α-AgGaO2 (R-3m); HSE06; calculated E_gap: 2.03 eV; vs experimental value: band gap 2.5 eV (3-layer polytype, powder, diffuse reflectance)
Na₃Fe₂O₅ (P1̄, no. 2); r²SCAN+U; mass per unit volume: 3.93 g/cm³